DFT results

We ran GGA-PBEsol on tetragonal Sc4Zr5 (I4/mmm) and found that its DOS within ~0.2 eV of E_F is 1.332 states/eV per atom, its modulus of rigidity (Hill average) is 34.45 GPa, its Young's modulus (Voigt–Reuss–Hill average) is 89.65 GPa, its c11 is 133.0 GPa, its c12 is 32.52 GPa and its c13 is 60.47 GPa.
We ran r²SCAN on monoclinic Bi2In3O8 (C2/m) and found that its 46 component of the elastic stiffness tensor in Voigt notation is -8.4 GPa.
We ran r²SCAN on Ca3Au8Sn (R3m) and found that its hyperbolic window width is 0.00 eV and its mean interband ε″ (800–2500 nm) is 58.
We ran rMS-RPBEl on a (11-20)-oriented surface of rhombohedral PdSe (palladium(II) selenide) (R3m) (t_film = 21.2 Å) and found that its vacuum work function is 4.93 eV.
We ran HSE on a disordered solid solution of Sr0.246Ba0.754O (Fm-3m) and found that its calculated band gap in the presence of spin-orbit coupling is 3.52 eV and its calculated band gap bowing parameter is 0.78 eV.
We ran r²SCAN on tetragonal Zr2VNi (P4/mmm) and found that its ρλ product along the least favorable axis is 17.6 ×10⁻¹⁶ Ω m².
We ran HSE on monoclinic K3NaSn2O6 (C2/m) and found that its formation enthalpy is -1.65 eV atom⁻¹.
We ran r2SCAN with HSE06 band edges on Sr replacing Ag (SrAg) in orthorhombic AgZnPS4 (Pna21) and found that its zero-phonon line (ZPL) for hole capture at q = -1 is 2.30 eV, its Franck–Condon shift for hole capture at charge -1 is 0.69 eV, its average phonon energy for hole capture in charge state -1 is 23 meV, its lower bound on the HR factor for hole capture at charge -1 is 29.9, its classical NMP hole-capture barrier (initial charge state -1) is 0.94 eV and its luminescence band maximum for radiative capture of a hole by the defect with charge -1 is 1.61 eV.
When Cr2CoPd9 (P4/mmm) is calculated with r²SCAN, the net magnetic moment μ is 0.00 μ_B/atom.
When ThSi2-type YSi2 (I41/amd) is calculated with optB88-vdW, the V/N is 19.4 Å³ per atom. Measurements on YSi2 (P6/mmm) find a volume of 17.53 Å³/atom (diffraction).
When a (0001)-oriented 2H-tantalum diselenide surface (Se termination above Ta, from the bulk band edges) is calculated with r2SCAN+rVV10, the E_vac − E_CBM is 5.53 eV.
When La5Ge3N9 (Aea2) is calculated with r²SCAN, the formation enthalpy is -1.08 eV atom⁻¹.
We ran r2SCAN+U on monoclinic BaMn3(P2O7)2 (P21/c) and found that its average atomic basin volume of barium from Bader analysis is 24.4 Å³, its average atomic basin volume of manganese from Bader analysis is 10.3 Å³, its average atomic basin volume of phosphorus from Bader analysis is 2.8 Å³ and its average atomic basin volume of oxygen from Bader analysis is 15.3 Å³.
We ran r2SCAN+rVV10 on monoclinic Rb2Ag2PaTe4 (C2/m) and found that its centre of gravity of the occupied Pa 5f states with respect to the top of the valence band is -0.66 eV, its Te 5s orbital occupancy per atom is 1.7, its centre of gravity of the occupied Te 5s states with respect to the top of the valence band is -11.03 eV, its Te 5p orbital occupancy per atom is 4.7 and its centre of gravity of the occupied Te 5p states with respect to the top of the valence band is -2.52 eV.
We ran r²SCAN on a (102)-oriented tetragonal LaNiCuSn2 surface (P4/nmm) (ISPIN = 1) (remark: perhaps lowered by a distortion) and found that its surface formation energy is 1.09 J m-2.
When tetragonal SrAg3Au (I4mm) is calculated with r²SCAN, the modulus of rigidity (G) is 14.9 GPa, the Young's modulus E is 41.5 GPa, the Poisson's ratio (μ) is 0.39, the mass per unit volume is 8.83 g/cm^3, the bulk modulus of elasticity is 61.8 GPa and the universal anisotropy is 0.87.
We ran r²SCAN on ScAu2In (Fm-3m) and found that its vib. free energy (50 K) is 17 meV atom⁻¹, its vib. free energy (100 K) is 8 meV atom⁻¹, its vib. free energy (200 K) is -24 meV atom⁻¹, its vib. free energy (298 K) is -68 meV atom⁻¹, its vib. free energy (600 K) is -246 meV atom⁻¹ and its vib. free energy (1000 K) is -543 meV atom⁻¹.
We ran GGA-PBEsol on ScSb (P213) and found that its V/N is 22.8 Å³ per atom. Measurements on ScSb (Fm-3m) find a volume of 24.87 Å³/atom (diffraction).
We ran HSE on a H–vacancy defect pair (H_{i}–Vac_{Ca}) in fluorite calcium fluoride and found that its pairing energy (isolated defects minus complex) for Vac_{Ca}′ + H_{i}^{•} -> (Vac_{Ca}-H_{i})^{×} is 1.83 eV and its pairing energy (isolated defects minus complex) for Vac_{Ca}′′ + H_{i}^{•} -> (Vac_{Ca}-H_{i})′ is 2.17 eV.
When K replacing Ba (KBa) in orthorhombic Ba5Se4S (Immm) (site at 0 0 0, multiplicity 2, Wyckoff letter a) is calculated with DD-RSH-CAM (remark: further charges may be stable), the (1-/1+) thermodynamic transition level above the valence band edge is 0.41 eV and the (1-/1+) thermodynamic transition level below the conduction band edge is 3.08 eV.
We ran r²SCAN on hexagonal BaYGe4N7 (P63mc) (300 K) and found that its 50% thermal conductivity accumulation frequency is 60 cm⁻¹ and its 90% thermal conductivity accumulation frequency is 200 cm⁻¹.
When a (001)-oriented tetragonal Mg3Hg2Se5 surface (I-4m2) (half a layer of Hg termination above Se and Mg, from the bulk band edges) is calculated with r2SCAN+rVV10, the surface ionization potential is 5.77 eV.
We ran evGW0@r2SCAN on tetragonal Rb5KSOTe (P4mm) and found that its calculated band gap E_g is 2.02 eV.
We ran HSE on triclinic C17H14CoN2O4 (P-1) and found that its calculated band gap E_g is 3.22 eV.